- BiInTe$_{2}$ (R3m): DFT (PBEsol) mean atomic volume 33.1 Å³ per atom
- Sr$_{4}$PbCl$_{10}$ (I4/m): r2SCAN+rVV10 mean atomic volume 28.0 Å³ per atom
- Ag16MnGe7O24 (P1): hybrid DFT (HSE06) mean atomic volume 14.7 Å³ per atom
- ordered Hf$_{0.5}$Zr$_{1.5}$Hg (P4mm): hybrid DFT (HSE06) mean atomic volume 22.2 Å³ per atom
- Ca$_{2}$Ni$_{3}$CuSb$_{4}$ (P$\bar{4}$m2): DFT (r2SCAN) mean atomic volume 20.1 Å³ per atom
- Ba$_{3}$Ta$_{1.25}$Nb$_{3.75}$O$_{15}$ (P4/mbm), substitutionally disordered alloy: DFT (r2SCAN) mean atomic volume 13.8 Å³ per atom
- ScCu$_{4}$ (I4/m): DFT (r2SCAN) mean atomic volume 13.2 Å³ per atom
- Nb$_{3}$VCN$_{2}$ (Immm): HSE03 mean atomic volume 11.3 Å³ per atom
- YCr$_{2}$C$_{2}$ (Fddd): DFT (r2SCAN) mean atomic volume 12.2 Å³ per atom
- Ag$_{7}$In$_{2}$Ga$_{2}$ (C2/m): DFT (r2SCAN) mean atomic volume 18.8 Å³ per atom
- Mg$_{4}$Zn$_{3}$ (P6/mmm): DFT (r2SCAN) mean atomic volume 18.3 Å³ per atom
- YCu$_{2}$In$_{5}$ (Immm): DFT (r2SCAN) mean atomic volume 21.6 Å³ per atom
- LiAlSiGeO$_{6}$ (P2): hybrid DFT (HSE06) mean atomic volume 13.8 Å³ per atom
- RuRhGa2 (P4/mmm): DFT (r2SCAN) mean atomic volume 13.4 Å³ per atom
- Nb$_{2}$C (P$\bar{3}$m1): optB86b-vdW mean atomic volume 14.1 Å³ per atom
- BaBiO3 (Pm-3m): DFT (r2SCAN) mean atomic volume 16.7 Å³ per atom [experimental value: BaBiO3 (C2/m): volume 16.42 Å³/atom (diffraction)]
- Cu$_{3}$Au$_{7}$Al$_{2}$ (P$\bar{1}$): DFT (r2SCAN) mean atomic volume 16.1 Å³ per atom
- In$_{4}$NP$_{2}$As (Cm): DFT (PBEsol) mean atomic volume 23.1 Å³ per atom
- NaYTeS (R3m): r2SCAN+rVV10 mean atomic volume 26.5 Å³ per atom
- SrPb$_{5}$Te$_{6}$ (C2/m): PET-OMat-S (machine-learned potential) mean atomic volume 36.0 Å³ per atom
- AlB$_{2}$P$_{2}$Sb (P3m1): hybrid DFT (HSE06) mean atomic volume 16.7 Å³ per atom
- BaGa3Al (I4mm): DFT (r2SCAN) mean atomic volume 22.7 Å³ per atom
- NbCuSn (Pnma): DFT (r2SCAN) mean atomic volume 17.1 Å³ per atom
- CaFe$_{2}$Si$_{4}$O$_{12}$ (C2): r2SCAN+U mean atomic volume 11.3 Å³ per atom